Task: estimate the r2SCAN+rVV10 result for Te5S (C2).
Answer: calculated E_gap 0.59 eV

In experiments on CuInSeS (alloy, I-42d), the band gap is 1.2 eV.
Task: estimate the r2SCANh result for CuInSeS (I212121).
Answer: calculated E_gap 0.90 eV